{"formula": "WTaC2", "sg": "P4/mmm", "case": "using the NbTaC2 cell parameters", "xc": "PBE", "compression modulus [GPa]": 296}
{"formula": "MoAl3", "sg": "Pm-3m", "xc": "PBEsol", "remark": "doubtful: the cell is unstable against strain in DFT", "elastic stiffness constant C11 [GPa]": 96.70, "elastic stiffness constant C12 [GPa]": 156.6, "elastic stiffness constant C44 [GPa]": 104.6}
{"formula": "SrCl2", "sg": "P-3m1", "xc": "HSE06", "calculated smallest valence-to-conduction band separation at the same k-point [eV]": 6.47, "lab value": "SrCl2 (Fm-3m): band gap = 7.5 eV"}
{"formula": "Ti2AlC MAX phase", "case": "biaxially strained by -1% in the (0001) plane", "xc": "r2SCAN", "V/N [Å³/atom]": 13.6}
{"formula": "Ca2TaWN4", "sg": "P-6m2", "xc": "r2SCAN", "crystallographic density D_x [g/cm^3]": 8.98, "energy relative to the most stable decomposition products [meV atom⁻¹]": 47, "atomization energy per atom [eV atom⁻¹]": 6.13, "electronic DOS g(E_F) [per eV per atom]": 0.23}
{"formula": "antifluorite Mg2Si", "case": "under uniaxial strain of +3% in the [111] direction", "xc": "RPBE", "V/N [Å³/atom]": 22.4, "lab value": "unstrained Mg2Si (Fm-3m): volume = 21.22 Å³/atom (diffraction)"}
{"formula": "MgZnSi2O6", "sg": "R3", "xc": "PBE", "total (electronic + ionic) dielectric constant": 15.7}
{"formula": "MoAg", "sg": "Pmma", "xc": "PBEsol", "lowest zone-centre optic mode frequency (negative when imaginary) [1/cm]": -106.2}
{"formula": "Cs4Cu2Cd5Se8", "sg": "P-42m", "xc": "r2SCAN+rVV10", "total magnetic moment per atom [μB/atom]": 0.00}
{"formula": "WMo2ReS8", "sg": "Pmm2", "case": "neutral S-site vacancy (next to 1 Mo and 2 W), supercell of 24 atoms", "xc": "GFN1-xTB (tight binding)", "remark": "doubtful: it relaxed to a cell whose proportions differ from the given one's by over 8%", "average DOS within approximately ±0.4 eV of the Fermi level [states/eV per atom]": 0.345}
{"formula": "LiTlI", "sg": "P4/nmm", "case": "wavelength: 633, thickness: 10", "xc": "r2SCAN", "smallest principal value of ħω_p [eV]": 0.03, "photon-energy span of the optically clear window above the lowest-lying plasmon mode [eV]": 0.00, "reflectance (633 nm) [%]": 54, "localized surface plasmon resonance quality factor −ε_1/ε_2 at 633 nm": 0.00, "L*": 72, "CIE a*": 18}
{"formula": "NbCo3Rh6", "sg": "C2/m", "xc": "r2SCAN", "formation enthalpy [eV atom⁻¹]": -0.14}